DFT results

crystal; space group; system; method; remark; result; observed
monoclinic ordered Zr₀.₅Ti₀.₅Se₁.₅Te₀.₅; Cm; pressure: 4.5 GPa; PBEsol+DMFT; -; γ 1.485 mJ/(mol K²); -
cubic NiO; Fm3̄m; -; r2SCAN+U; -; "volume V at T = 300 K 9.27 Å³/atom; ρ(300 K) 6.69 g/cc; bulk modulus without zero-point or thermal effects 213 GPa; inverse compressibility at 0 K 206 GPa; inverse compressibility at 300 K 203 GPa; isobaric heat capacity at 300 K 41.0 J/(mol K)"; volume = 9.11 Å³/atom (diffraction), density = 6.67 g/cm³ (slightly nickel-deficient), bulk modulus = 199 GPa (powder, high-pressure X-ray diffraction), heat capacity = 44.12 J/(mol K) (295.94 K)
CaNi4P2; P42/mnm; -; r2SCAN, harmonic; -; "lattice vibrational entropy (r2SCAN, T = 298 K) 180.6 J/(mol K); largest vibrational wavenumber at the Brillouin-zone centre (r2SCAN, LO shift omitted) 381 cm-1; wavenumber of the largest imaginary mode at the r²SCAN level (written as negative, 0 if absent) 0 cm-1; r2SCAN wavenumber of the lowest Γ-point optical phonon (negative when imaginary) 123 cm-1; mean phonon wavenumber at the r²SCAN level 228 cm-1; r2SCAN zero-point vibrational energy 42.4 meV per atom"; -
tetragonal SrUS₂F; P4/nmm; -; r2SCAN; -; "distance to the convex hull 63 meV per atom; cohesive energy 5.48 eV atom⁻¹; density of states at the Fermi energy 0.08 per eV per atom; Sommerfeld constant without mass enhancement 0.95 mJ/(mol K²); calculated density 6.05 g/cc; formation energy E_f calculated with spin–orbit coupling (SOC) -2.661 eV atom⁻¹"; -
CSi7; Amm2; -; r2SCAN; -; "minimum optical phonon frequency ω_min at the Γ point (imaginary modes negative) 106.0 cm-1; mean linear expansion coefficient α at 300 K 2.858 ppm/K; mode-averaged Grüneisen parameter at T = 300 K 0.500; constant-pressure heat capacity at 300 K 152.40 J/(mol K); S(298.15 K) 138.24 J/(mol K)"; -
Ni₃Al with 7/15 of the Ni sublattice occupied by Cu and 2/5 of the Al sublattice by Bi; -; -; r2SCAN; it fails the test of stability; "ΔV/V on formation from the elements -11.7 %; enthalpy of formation -0.0691 eV/atom; energy above the convex hull of competing phases 0.18 eV/atom"; -
tetragonal FeCoRh₂; I4̄m2; -; r2SCAN; -; "distance to the convex hull 97 meV per atom; cohesive energy 5.10 eV atom⁻¹; density of states at the Fermi energy 0.70 per eV per atom; Sommerfeld constant without mass enhancement 6.64 mJ/(mol K²); calculated density 10.21 g/cc"; -
tetragonal SrAu₉Zn₂; I4₁/amd; -; r2SCAN; -; "distance to the convex hull 15 meV per atom; cohesive energy 3.28 eV atom⁻¹; density of states at the Fermi energy 0.31 per eV per atom; Sommerfeld constant without mass enhancement 8.8 mJ/(mol K²); calculated density 14.58 g/cc; formation energy E_f calculated with spin–orbit coupling (SOC) -0.320 eV atom⁻¹"; -
orthorhombic ScNi₄Ga₂; Fmmm; -; r2SCAN; -; "distance to the convex hull 95 meV per atom; cohesive energy 4.45 eV atom⁻¹; density of states at the Fermi energy 0.76 per eV per atom; Sommerfeld constant without mass enhancement 12.46 mJ/(mol K²); calculated density 7.70 g/cc"; -
tetragonal Ti₅Te₄; I4/m; -; PBEsol+DMFT; -; γ 22.410 mJ/(mol K²); -
tetragonal SrNi₂Ga₂; I4/mmm; -; PBEsol+DMFT; -; γ 9.720 mJ/(mol K²); -
orthorhombic Lu₂HfO₅; Pnma; -; r2SCAN, harmonic; -; "high-to-low edge ratio of the lowest-lying vibrational band gap at the r2SCAN level (1 if no gap opens) 1; r2SCAN zero-point vibrational energy 59.5 meV per atom; lattice vibrational entropy (r2SCAN, T = 298 K) 187.2 J/(mol K)"; -